First-principles data

CaB4S7 (Pmn2_1, #31), Er_{Ca}
functional: r2SCAN with HSE06 band edges
unpaired electrons outside 4f shells (charge +1): 0.00
unpaired electrons outside 4f shells (charge -1): 0.00
unpaired electrons outside 4f shells (charge -2): 1

Sc2MgAu2 intermetallic (P4/mbm, #127)
functional: DFT-r2SCAN
remark: metallic, and in good metals electrons carry most of the heat
bulk over shear modulus: 3.14
longitudinal sound speed: 4.05 km/s
transverse sound speed: 1.91 km/s
mean sound speed: 2.15 km/s
Debye temperature: 235 K
minimum lattice thermal conductivity: 0.59 W/(m K)

barium strontium telluride Ba2SrTe3 (P-3m1, #164)
functional: r2SCAN+rVV10
hole mass (in the ab plane): 0.67 m_e
hole mass (along c): 0.70 m_e

CaF2 (Fm-3m)
functional: DFT-r2SCAN
mean linear thermal expansion at 300 K: 18.4 ppm/K
fully quasi harmonic thermal expansion at 300 K: 20.0 ppm/K
mean Gruneisen parameter at 300 K: 1.77
thermal pressure at 300 K: 4.7 MPa/K
zero point swelling: 1.11 % of volume
volume at 300 K: 13.69 Å³/atom
expt.: linear thermal expansion coefficient 19 10⁻⁶/K (fluorite, 273 to 373 K), Grüneisen parameter 1.825 (fluorite, 298 K, pulse ultrasonic), volume 13.58 Å³/atom (diffraction)

w-BN (P6_3mc, #186), uniaxially strained by +2.4% along [11-20]
functional: DFT-r2SCAN
lattice constant a: 2.556 Å
lattice constant c: 4.207 Å
density: 3.418 g/cm³
mean distance to the nearest neighbour: 1.561 Å
shortest distance from B to its first shell of neighbours: 1.561 Å
longest distance from B to its first shell of neighbours: 1.584 Å
expt.: unstrained BN (w-BN, wurtzite-like, P63mc): density 3.49 g/cm³; unstrained BN (wurtzite, P63mc): a = 2.555, c = 4.21 Å (298 K)

Zr4CoSe8 (C2/m)
functional: DFT-r2SCAN
density: 5.808 g/cm³
mean distance to the nearest neighbour: 2.639 Å
lattice constant a: 12.27 Å
lattice constant b: 7.540 Å
lattice constant c: 8.942 Å
β of the conventional cell: 133.1 °

ZnO(10-10)/CrB interface
functional: DFT-r2SCAN
interface energy: 2.45 J/m²

Sc2ZrRh intermetallic (Imm2, #44)
functional: DFT-r2SCAN
mean Bader basin volume (Sc): 13.2 Å³
mean Bader basin volume (Zr): 24.4 Å³
mean Bader basin volume (Rh): 30.8 Å³

yttrium platinum germanide Y2PtGe2 (C2/m, #12)
functional: DFT-r2SCAN
log moment slope with log volume: -2.17
hydrostatic bulk modulus: 101 GPa

wurtzite LaN (P63mc), (11-20) surface
functional: r2SCAN+rVV10
surface ionization energy: 2.1 eV

Zn6S5Te (Cm, #8), +2% [010] uniaxial strain, lateral dimensions fixed
functional: Stillinger-Weber (force field)
lowest optical phonon at the zone centre (negative if imaginary): 72.37 cm⁻¹

La4S2TeSeH4 (C2/m), +2.4% biaxial strain in the (001) plane, other dimensions held
functional: TPSSh
theoretical band gap: 2.7 eV

C49 ZrSi2, +2.25% [100] uniaxial strain, lateral dimensions fixed
functional: DFT-r2SCAN
energy relative to the unstrained cell: 6.383 meV/atom
uniaxial stress, positive in tension: 5.337 GPa

Mn7Si3O14 (P2_1, #4)
functional: r2SCAN+U shifted to the HSE06 gap
theoretical onset above band gap: 0.08 eV
onset of direct absorption at 10 per μm: 2.96 eV
direct absorption at 589 nm: 0.00 per μm
efficiency of an ideal solar cell 0.5 μm thick by direct absorption: 15.6 %

bismuth oxide Bi4O7 (P-1, #2)
functional: DFT-r2SCAN
rms displacement along one axis at 0 K (Bi): 0.032 Å
rms displacement along one axis at 0 K (O): 0.064 Å

MgMo2O7 (P21/c), (11-2) surface
functional: DFT-r2SCAN
surface energy: 0.3 J/m2